First-principles data

Formula  Space group  Case  Method  Remark  Result  measured
Gd3CuO6  R-3, no. 148  -  r2SCAN+U  the magnetic order is undecided  maximum local magnetic moment 6.83 Bohr magnetons; magnetization 1.59 T; min(E_non-FM) − E_FM -12 meV per magnetic atom  -
Ba5Nb2O9(O2)  C2/c  -  r²SCAN  -  vibrational frequency with the highest IR intensity 283 cm⁻¹; intensity of the strongest IR band 1904 km/mol; summed IR intensity ΣI_IR 15405 km/mol; highest LO frequency of the IR-active modes 799 cm⁻¹  -
C5H7ClN2NiO4  Pna21, no. 33  -  r2SCAN+rVV10  -  shear modulus μ 13.7 GPa; tensile modulus 35.1 GPa; transverse contraction ratio 0.29; ρ 2.00 g/cm^3; bulk modulus 21.7 GPa; universal anisotropy 4.0  -
Pt2AuBi8  C2/m  -  r2SCAN+rVV10  -  bare intraband plasma frequency ħω_p 4.59 eV; minimum unscreened plasma energy over polarizations 4.20 eV; lowest plasmon frequency 14.93 eV; plasmonic quality factor −ε_1/ε_2 at 633 nm 0.72; solar absorptance α_s (opaque) 27 %; T_lum (film thickness 10 nm) 18 %  -
Fe2Sc3B2N3  I4/mmm, no. 139  -  r²SCAN  -  DOS(E_F) 0.25 per eV per atom  -
Zr3Ti3GaBi2  P-62m, no. 189  +2.4% biaxial strain in the (0001) plane, other dimensions held  r²SCAN  -  average nearest-neighbour interatomic distance 2.798 Å; distance from bismuth to the closest atom in its first coordination shell 2.999 Å; first-shell Bi bond distance (max.) 3.073 Å  -
(NH4)2Nd2(CO3)(C2O4)3·2H2O  P-1  -  r2SCAN+rVV10  -  shear modulus μ 17.1 GPa; tensile modulus 44.8 GPa; transverse contraction ratio 0.31; ρ 2.88 g/cm^3; bulk modulus 35.3 GPa; universal anisotropy 2.9  -
amorphous ZrO2/crystalline Mo3NbC4 interface, with 7 O/nm² at the interface  -  -  r2SCAN with HSE06 band edges  a learned potential made the glass; doubtful  hole Schottky barrier 3.335 eV  -
amorphous gallium tin zinc oxide (Ga0.41Sn0.38Zn0.21O1.585)  -  -  r2SCAN+rVV10  a learned potential made the glass; this method failed its lab check; its conductivities tend to be low  κ_AF(300 K) 0.825 W/(m·K); thermal diffusivity κ/(ρc) at room temperature 0.321 mm²/s  -
Ta4CTe8  Pbam, no. 55  -  r2SCAN+rVV10  -  bandgap calculated with spin–orbit coupling (SOC) 0.00 eV  -
hexagonal lanthanum sesquioxide  -  -  SCAN  -  compression modulus 123 GPa  bulk modulus = 113 GPa (powder, high-pressure equation of state)
C-type vanadium(III) metaphosphate  Cc, no. 9  -  r2SCAN+U  -  elastic constant C44 47.8 GPa; elastic constant C55 51.3 GPa; elastic constant C66 59.9 GPa; elastic constant C15 -15.5 GPa; elastic constant C25 -0.3 GPa; elastic constant C35 3.1 GPa  -